Calculations on the MoC(10-11)/CuSbS2(001) interface with r²SCAN+rVV10 (remark: this method failed a lab check: work of separation) yield an ideal work of separation (W_sep) of 2.08 J m⁻². Calculations on Sc5Re24 (I-43m, cubic) with r2SCAN yield an unscreened plasma energy of the conduction electrons of 1.66 eV, a solar absorptance of an opaque sample of 40 %, a visible light transmittance of a 10 nm film of 12 % and a mean interband ε″ (800–2500 nm) of 48. Calculations on Ba4CaZr5O15 (I-42m, tetragonal) with r2SCAN (remark: has imaginary modes) yield a lowest phonon frequency ω_min (imaginary shown as negative) of -120 cm⁻¹ and a phonon cut-off frequency ν_max of 807 cm⁻¹. Calculations on conduction-band electrons in cubic KCaCl3 with r²SCAN+SOC yield a peak relaxation-time-normalized power factor at 300 K of 2.8 ×10¹⁰ W/(m K² s), a peak relaxation-time-normalized power factor at 600 K of 7.8 ×10¹⁰ W/(m K² s) and a peak relaxation-time-normalized power factor at 900 K of 14 ×10¹⁰ W/(m K² s). Calculations on C6H5NO2S3 (P21/c, monoclinic) with r²SCAN+rVV10 yield an electron effective mass along [010] of 9.6 m_e, an electron effective mass along the c axis of 9.8 m_e and an electron effective mass m* parallel to the reciprocal axis a* of 32 m_e. Calculations on In4Nb3O6 (P21/m, monoclinic) with r²SCAN+rVV10 yield a total magnetic moment per atom of 0.00 μB/atom. With PBEsol, we obtain for Pd5AuP (P4/mmm, tetragonal) a formation energy from the elements of -0.34 eV atom⁻¹. Calculations on hole-type charge carriers in Ag4TiSe4 (I-42m, tetragonal) with r²SCAN+SOC (remark: The undoped crystal's own electrons and holes change the coefficient by 10 μV/K or more up to 10¹⁸ per cm³ at 900 K, and the second set's often at heavier doping and lower temperature too. Those values hang on the gap, and on giving electrons and holes the same relaxation time. r2SCAN usually makes a gap too narrow) yield a Seebeck coefficient at 300 K and a carrier concentration of 1e+18 cm⁻³ of 603 μV/K, a Seebeck coefficient at 300 K and a carrier concentration of 1e+19 cm⁻³ of 405 μV/K, a Seebeck coefficient at 300 K and a carrier concentration of 1e+20 cm⁻³ of 210 μV/K and a Seebeck coefficient at 300 K and a carrier concentration of 1e+21 cm⁻³ of 66 μV/K. Calculations on Ru12Al2Ga (I4/m, tetragonal) with TM (remark: doubtful: it includes the strain energy of another functional's geometry) yield a formation energy from the elements of -0.05 eV atom⁻¹. Calculations on Hf2W4Al3C3 (C2/c, monoclinic) with r2SCAN yield a cell volume per atom of 13.9 Å3/atom. With r2SCAN, we obtain for Ca2PdPt5Al4 (Cmmm, orthorhombic) a formation energy from the elements of -1.09 eV atom⁻¹. With r²SCAN+rVV10, we obtain for CrMoSe2S2 (P-6m2) (at 300 K) a lattice contribution to the thermal conductivity of 42 W/mK, a κL (isotopically pure) of 48 W/mK, a lattice thermal conductivity at a grain size of 100 nm of 19 W/mK, a lattice thermal diffusivity αL of 22 mm²/s, an isochoric heat capacity Cv of 1.92 MJ/(m³ K) and a heat-capacity-weighted anharmonic phonon linewidth as a percentage of frequency of 0.41. Calculations on a missing Hg atom (v_Hg) in HgCd3Se4 (Pmn21, orthorhombic) with r²SCAN+rVV10 with HSE06 band edges (remark: further charges may be stable) yield an unpaired-spin count for q = +2 of 0.00, an unpaired-spin count for q = -1 of 1 and an unpaired-spin count for q = -2 of 0.00. With r²SCAN+rVV10, we obtain for GeTe (R-3m, rhombohedral) a modulus of elasticity in shear of 20 GPa and an elastic modulus (E) of 49 GPa. Experimentally, GeTe (R3m) has a shear modulus of 20 GPa (resonant ultrasound spectroscopy at room temperature) and a Young's modulus of 50.9 GPa (resonant ultrasound spectroscopy at room temperature). Calculations on Ta2W3N6 (P63/mcm, hexagonal) with r2SCAN yield a highest magnetic moment on any atom of 0.24 μ_B, a saturation magnetization of 0.00 T, an abs(P(EF)) of 0.00 % and a ferromagnetic stabilization energy relative to the lowest competing magnetic order of -12 meV per magnetic atom. With r2SCAN, we obtain for Y3PtAl5 (P-62m, hexagonal) a resistivity–mean free path product along the worst axis of 30.6 ×10⁻¹⁶ Ω m². With r²SCAN+rVV10, we obtain for Pnma GeSe(001) on P-4m2 Si3Ge(112) [diamond structure (110)] an ideal work of separation (W_sep) of 1.26 J m⁻², a minimum atom–atom distance between film and substrate of 2.34 Å and an interface dipole potential step ΔV of -0.61 eV. With PBEsol, harmonic, we obtain for BaNi2P8 (I4/mmm, tetragonal) (element: Ba) a lowest Γ-point optical phonon frequency (PBEsol, negative if imaginary) of -19 cm⁻¹, an ω_max(Γ) (PBEsol, no NAC) of 532 cm⁻¹, a lowest cell-doubling zone-boundary phonon frequency from PBEsol (imaginary frequencies given as negative) of -29 cm⁻¹, a PBEsol minimum phonon frequency ω_min (negative if imaginary, otherwise set to 0) of -29 cm⁻¹ and a maximum phonon frequency (PBEsol) of 532 cm⁻¹. Calculations on Fd-3m TiW(100) [bcc (100)] on I41/amd HfSiO4(110), fit 2 with r²SCAN+rVV10 yield a minimum atom–atom distance between film and substrate of 2.06 Å and an interface dipole potential step ΔV of -0.319 eV. Calculations on BaSmTcN4 (P21/m, monoclinic) with r2SCAN (remark: 4f levels left out) yield an energy above the hull (EAH) of 0.0 meV/atom and a density ρ of 5.89 g/cm^3. Calculations on an As-for-Ge substitution (As_Ge) in SrGeO3 (P-1, triclinic) (Wyckoff position 2i (0.24, 0.2, 0.86), at the chemical potential limit that most favours the defect) with r²SCAN with HSE06 band edges yield an energy of formation for net charge +1 with the electron chemical potential at the VBM of -2.46 eV, an energy of formation for net charge 0 with the electron chemical potential at the VBM of 1.46 eV and an energy of formation for net charge -1 with the electron chemical potential at the VBM of 4.70 eV. Calculations on Fe3InGe2 (P6/mmm, hexagonal) with r2SCAN yield an average QTAIM charge of Fe of 0.08 e, an average QTAIM charge of In of 0.26 e and an average QTAIM charge of Ge of -0.25 e. Calculations on the TbAs(100)/Na2PtO2(010) interface with r²SCAN+rVV10 (remark: this method failed a lab check: work of separation) yield an ideal work of separation (W_sep) of 0.915 J m⁻². Calculations on a Sr-for-Ag substitution (Sr_Ag) in Ag10Si4O13 (P-1, triclinic) (Wyckoff position 2i (0.21, 0.17, 0.56), chemical potentials set by the decomposition products) with r²SCAN with HSE06 band edges yield an energy of formation for net charge +1 with the electron chemical potential at the VBM of -0.42 eV and an energy of formation for net charge 0 with the electron chemical potential at the VBM of 1.16 eV.